GdNbO4 (space group P2/c) by r2SCAN -> per-atom electron population of the occupied Gd(5d) states 1.1, barycentre of the filled part of the Gd 5d band referenced to the valence band edge E_v -2.84 eV, per-atom electron population of the occupied Gd(4f) states 7.1, barycentre of the filled part of the Gd 4f band referenced to the valence band edge E_v -2.08 eV, per-atom electron population of the occupied Nb(4d) states 2.5, barycentre of the filled part of the Nb 4d band referenced to the valence band edge E_v -3.49 eV
KLiCu2Te2 (space group C2/m) by r2SCAN -> magnitude of the Li quadrupole coupling constant 0.062 MHz, highest Li NQR frequency 0.034 MHz
MnS2 (space group P-3m1), at 600 K by r2SCAN+rVV10 -> median group speed of heat-carrying modes in the direction of best heat conduction 2.8 km s⁻¹, median τ of heat-carrying phonons along the κ_max direction 7.4 ps
Ag2MgSiSe3S (space group Cm) by r2SCAN -> formation enthalpy -0.64 eV per atom
Kr (space group P63/mmc), +2% uniaxial strain along [1-100], other dimensions held by HSE06+BSE -> binding energy of the first direct exciton 2.052 eV, energy of the first bright exciton 6.580 eV, n(589 nm) with excitonic effects 1.443; vs measured: unstrained Kr (solid, Fm-3m): exciton binding energy = 1.5 eV (single crystal, n=1 Frenkel exciton), refractive index = 1.346 (at 546.1 nm, solid at the triple point)
Cu3PSe2S2 (space group Pmn21) by r2SCAN -> Froehlich coupling parameter of the electron polaron 0.119, polaron binding energy for electrons 3.6 meV, polaronic electron mass 0.20 m_0, mean longitudinal optical phonon energy 31 meV
AcSb2 (space group C2/m) by r2SCAN+rVV10 -> volume 32.5 Å³ per atom
TeO3 (space group Pnna) by r2SCAN -> clamped-ion dielectric permittivity ε(∞) 3.79, ε_ionic 4.85, index of refraction 1.95, birefringence magnitude 0.155, sub-gap reflectivity R 0.103, electronic polarizability α_e 5.96 Å³ per formula unit
BaTl2 (space group P63/mmc) by r2SCAN -> ω_p (E ∥ a) 1.9 eV, c-axis plasma frequency 1.3 eV
TiAs (10-11) (space group P63/mmc), outermost layer a half-occupied layer of As, subsurface As and Ti by r2SCAN -> surface energy 1.38 J/m²
ordered ZnSiAs1.5P0.5 (space group C2) by r2SCAN -> 46 component of the elastic stiffness tensor in Voigt notation 0.9 GPa
SbPO4 (space group P21/m), S dopant on an O site (S_O), at (0.39, 0.25, 0.55) on a 2e lattice site by r2SCAN+rVV10 with HSE06 band edges (remark: further charges may be stable) -> ZPL (e⁻ capture at q = +1) 4.38 eV, reorganization energy for electron capture by the q = +1 defect 1.05 eV, average phonon energy ⟨ħω⟩ for electron trapping at a defect of charge +1 57 meV, lower bound on the HR factor for electron capture at charge +1 18.4, classical electron capture barrier ΔE_b (initial charge +1) 2.63 eV, free-to-bound emission peak (radiative electron capture, initial q = +1) 3.33 eV
C-type Sc2O3, F dopant on an O site next to an O vacancy (F_O–V_O) by r2SCAN -> lowest calculated energy vs. the NN pair (charge +3, separation 3.64 Å) 0.06 eV, lowest calculated energy vs. the NN pair (charge +3, separation 3.99 Å) 0.37 eV, lowest calculated energy vs. the NN pair (charge +3, separation 4.2 Å) 0.33 eV, lowest calculated energy vs. the NN pair (charge +3, separation 4.24 Å) 0.43 eV, lowest calculated energy vs. the NN pair (charge +3, separation 4.34 Å) -0.04 eV, lowest calculated energy vs. the NN pair (charge +3, separation 4.48 Å) -0.11 eV
hcp Fe, +3% uniaxial deformation along [1-100] by optB88-vdW -> volume 10.3 Å³ per atom; vs measured: unstrained Fe (Im-3m): volume = 11.77 Å³/atom (300 K, diffraction)
RbPt2S3 (space group R-3m), holes in the valence band by HSE06 + SOC -> max. power factor/τ (T = 300 K) 15 ×10¹⁰ W/(m K² s), max. power factor/τ (T = 600 K) 18 ×10¹⁰ W/(m K² s), max. power factor/τ (T = 900 K) 22 ×10¹⁰ W/(m K² s)
HfGe2 (space group Cmcm) by r2SCAN -> volume 17.7 Å³ per atom; vs measured: volume = 18.03 Å³/atom (diffraction)
SrNi3P3 (space group Pm-3n) by r2SCAN -> main component V_zz of the EFG tensor at Sr 0.00 ×10²¹ V/m², main component V_zz of the EFG tensor at Ni 2.14 ×10²¹ V/m², EFG asymmetry parameter η at the Ni site 0.00, magnitude of the Ni quadrupole coupling constant 8.40 MHz, highest Ni NQR frequency 4.20 MHz, main component V_zz of the EFG tensor at P 1.60 ×10²¹ V/m²
PdPtBr5 (space group C2/m) by r2SCAN+rVV10 -> formation enthalpy -0.28 eV per atom
Ti5WRh4 (space group P4/mmm) by r2SCAN -> mean imaginary part of the interband dielectric function from 800 to 2500 nm 40
Ti5NiZn4 (space group P4/mmm) by r2SCAN -> Ti-3d N(E_F) per eV per Ti atom 1.01, Ni-3d N(E_F) per eV per Ni atom 0.56, Zn-3d N(E_F) per eV per Zn atom 0.015
Ru2P (space group Pnma) by r2SCAN -> 44 component of the elastic stiffness tensor in Voigt notation 74.6 GPa, 55 component of the elastic stiffness tensor in Voigt notation 24.3 GPa, 66 component of the elastic stiffness tensor in Voigt notation 157 GPa
ZrFe4Sb (space group F-43m) by r2SCAN -> shear modulus G 73.3 GPa, elastic modulus 190 GPa, Poisson coefficient 0.29, ρ_calc 8.18 g/cc, bulk modulus −V(∂P/∂V) 152 GPa, universal elastic anisotropy index 0.21
La2Ru5Si4 (space group Fmmm) by r2SCAN -> Re(ε) at 633 nm 6.2, imaginary part of the dielectric function at 633 nm 18
TiNbRu4Co2 (space group Pmm2) by r2SCAN -> D(E) averaged from about 0.2 eV below to about 0.2 eV above E_F 1.110 states/eV per atom
Mn2Pd3Ge (space group P-3m1), 6 GPa by HSE06 -> total magnetic moment per atom 1.52 μB per atom
Cs3CdCl5 (space group I4/mcm), In dopant on a Cd site (In_Cd), substituted fraction x = 1/4 by RS-DDH -> theoretical HOMO-LUMO gap 2.749 eV, M_tot per cell 1 μ_B, maximum atom-resolved spin moment 0.315 μ_B
Bi4As2S3 (space group P-3m1), holes by r2SCAN + SOC (remark: The undoped crystal's own electrons and holes change the coefficient by 10 μV/K or more up to 10¹⁹ per cm³ at 300 K, up to 10²⁰ at 600 K and up to 10²⁰ at 900 K, and the second set's often at heavier doping and lower temperature too. Those values hang on the gap, and on giving electrons and holes the same relaxation time. r2SCAN usually makes a gap too narrow. HSE06 gives these bands a gap of 0.10 eV) -> thermoelectric power (TEP) at room temperature with doping of 1e+18 per cubic centimetre 69 μV K⁻¹, thermoelectric power (TEP) at room temperature with doping of 1e+19 per cubic centimetre 191 μV K⁻¹, thermoelectric power (TEP) at room temperature with doping of 1e+20 per cubic centimetre 153 μV K⁻¹, thermoelectric power (TEP) at room temperature with doping of 1e+21 per cubic centimetre 68 μV K⁻¹
V4O5(PO4)2 (space group P1) by r2SCAN+U shifted to the HSE06 gap -> theoretical E_onset − E_g 0.10 eV, E_onset (direct absorption, α = 10/μm) 2.82 eV, α_dir(589 nm) 0.00 per μm, limiting efficiency of a 0.5-micrometre-thick solar cell based on the direct absorption spectrum 7.9 %
Ni3Al5 (space group C2/c) by r2SCAN -> mean Bader effective charge Q_B of Ni -2.61 e, mean Bader effective charge Q_B of Al 1.56 e
Sc3Hf5N8 (space group R-3m) by r2SCAN -> formation enthalpy -2.06 eV per atom
MgCr5Se8 (space group F-43m) by r2SCAN -> shortest Cr–Se bond length 2.49 Å, shortest Mg–Se bond length 2.53 Å
Ca4PdZn (space group P4/mmm) by SG4 -> D(E) averaged from about 0.2 eV below to about 0.2 eV above E_F 0.716 states/eV per atom